DFT results

1. CrCo<sub>2</sub>Ni in P4/mmm, tetragonal: r²SCAN site-projected magnetic moment of Cr 2.75 μ_B, site-projected magnetic moment of Co -1.48 μ_B, site-projected magnetic moment of Ni -0.14 μ_B
2. MoAl<sub>2</sub> in Pmmn, orthorhombic, lattice fixed to that of TiAl<sub>2</sub>: r2SCAN+rVV10 average DOS within approximately ±0.2 eV of the Fermi level 0.533 states/eV per atom
3. hexagonal perovskite rubidium magnesium hydride in P6<sub>3</sub>/mmc, hexagonal: r²SCAN enthalpy of formation -0.34 eV atom⁻¹
4. ZnIrSc6O in F-43m: r2SCAN, with independent particles extinction coefficient k of the film at 248 nm 2.23, film refractive index at 248 nm 1.86
5. InSbTe<sub>3</sub> in P2<sub>1</sub>/m, monoclinic: r2SCAN+rVV10 DOS at E<sub>F</sub> with SOC 0.09 per eV per atom
6. low-temperature tetragonal La<sub>2</sub>NiO<sub>4</sub>: PBEsol+U frequency of the strongest IR mode 237 cm⁻¹, maximum IR mode intensity 1757 km/mol, total infrared intensity 5863 km/mol, max. polar LO freq. 663 cm⁻¹
7. cesium telluride (Cs<sub>2</sub>Te) in Pnma, orthorhombic, electron carriers: r2SCAN + SOC Seebeck coefficient (1e+18 cm⁻³ doping, 300 K) -345 uV/K, Seebeck coefficient (1e+19 cm⁻³ doping, 300 K) -162 uV/K, Seebeck coefficient (1e+20 cm⁻³ doping, 300 K) -46 uV/K
8. SO3 in P21/c, +3% biaxial strain in the (010) plane: r2SCAN+D3(BJ) V/N 13.7 Å3/atom; vs experimental value: unstrained SO3 (P21/c): volume = 13.78 Å³/atom (diffraction)
9. germanium replacing gallium at the TiN(111)-on-GaN(10-10) interface, areal density 3.03 × 10¹⁴ cm⁻²: r²SCAN (remark: a nearly equal site gives another shift; a lone dopant may differ; an idealized interface; this method failed its lab check on Si and Ge) electron barrier change due to interface doping, Φ<sub>Bn</sub>(doped) − Φ<sub>Bn</sub>(clean) -0.29 eV
10. Cs<sub>2</sub>ZnP<sub>2</sub>Se<sub>6</sub> in P-1, triclinic: r2SCAN+rVV10 hole effective mass at 22° from [1−1−1] 3.0 m0, hole effective mass at 13° from [01−1] 3.3 m0, valence-band hole effective mass at an angle of 18° to the reciprocal axis a* 6.4 m0
11. cobalt trifluoride (CoF<sub>3</sub>) in C2/c, monoclinic: HSE largest atomic magnetic moment 3.17 μ_B, J<sub>s</sub> 0.00 T, energetic preference for ferromagnetism over the lowest-lying alternative ordering -135 meV per magnetic atom; vs experimental value: CoF3 (R-3c): ordered moment = 4.4 μB (for Co, 4.2 K)
12. W<sub>2</sub>MnRh<sub>9</sub> in P4/mmm, tetragonal: r²SCAN minimum tungsten–rhodium bond distance d<sub>min</sub> 2.62 angstrom, nearest-neighbour spacing d(Rh–Rh) 2.68 angstrom, minimum manganese–rhodium bond distance d<sub>min</sub> 2.71 angstrom
13. MgTe0.938O0.062 in P63mc, random alloy: HSE calculated band gap including spin-orbit coupling 2.20 eV
14. Ta<sub>5</sub>GeSi<sub>2</sub> in I4/mcm, tetragonal: r²SCAN average interband ε₂ between 800 and 2500 nm 38
15. NbPd6Au in P4/mmm: r²SCAN calculated band gap including spin-orbit coupling 0.00 eV
16. Sn5S2Se2Te in R3m, +1.6% biaxial strain in the (10-10) plane: HSE c-axis lattice parameter 53.99 angstrom, crystallographic density D<sub>x</sub> 5.611 g/cm^3, average nearest-neighbor distance ⟨d<sub>NN</sub>⟩ 2.833 angstrom, shortest S–X distance (X in the first shell) 2.742 angstrom, maximum first-shell bond length around sulfur 3.191 angstrom, out-of-plane strain normal to (10-10) -1.157 %